Simulation summary

Task: estimate the rVV10 result for PtV2S6 [C2/m] (at 3 GPa).
Answer: average DOS within approximately ±0.2 eV of the Fermi level 0.195 states/eV per atom

Q: What does HSE06 give for ZrCu$_6$Al intermetallic [P4/mmm, tetragonal]?
A: The average DOS within approximately ±0.2 eV of the Fermi level is 0.379 states/eV per atom.

Task: estimate the OFR2 result for Hf$_4$Cr$_2$IrRh intermetallic [P4/mmm, tetragonal].
Answer: average DOS within approximately ±0.2 eV of the Fermi level 0.646 states/eV per atom, degree of spin polarisation around E$_F$ -58.88 % and largest atomic spin magnetic moment 1.249 μB

Task: estimate the vdW-DF-C09 result for BaCu$_2$InSe$_3$S [Cm, monoclinic] (uniaxial [010] strain of -4.5%, laterally clamped).
Answer: average DOS within approximately ±0.2 eV of the Fermi level 0.391 states/eV per atom

Q: What does PBEsol give for lead germanide (PbGe$_9$) [R3m, rhombohedral]?
A: The average DOS within approximately ±0.2 eV of the Fermi level is 0.091 states/eV per atom.

Task: estimate the HSE06 result for L10 FePt.
Answer: average DOS within approximately ±0.2 eV of the Fermi level 0.355 states/eV per atom, degree of spin polarisation around E$_F$ -43.32 % and largest atomic spin magnetic moment 3.374 μB
Experiment gives it an ordered moment of 2.8 μB (for Fe, by neutron diffraction, on a bulk sample).

Task: estimate the TM result for Heusler MnCo$_2$Si [Fm$\bar{3}$m, cubic] (ε$_{biax}$ = +2.4% in the (001) plane, all other strains zero).
Answer: average DOS within approximately ±0.2 eV of the Fermi level 0.329 states/eV per atom, mean Fermi speed 4.829 10⁵ m/s, degree of spin polarisation around E$_F$ 99.90 %, largest atomic spin magnetic moment 3.020 μB, strain energy 19.96 meV/atom and half-trace of the in-plane stress tensor (compression negative) 11.88 GPa
Experimentally, unstrained MnCo2Si (Heusler, Fm-3m) has an ordered moment of 3.57 μB (for Mn).

Q: What does LDA give for VAg8 [I4/mmm]?
A: The average DOS within approximately ±0.2 eV of the Fermi level is 0.707 states/eV per atom, the degree of spin polarisation around E$_F$ is 49.58 % and the largest atomic spin magnetic moment is 2.823 μB.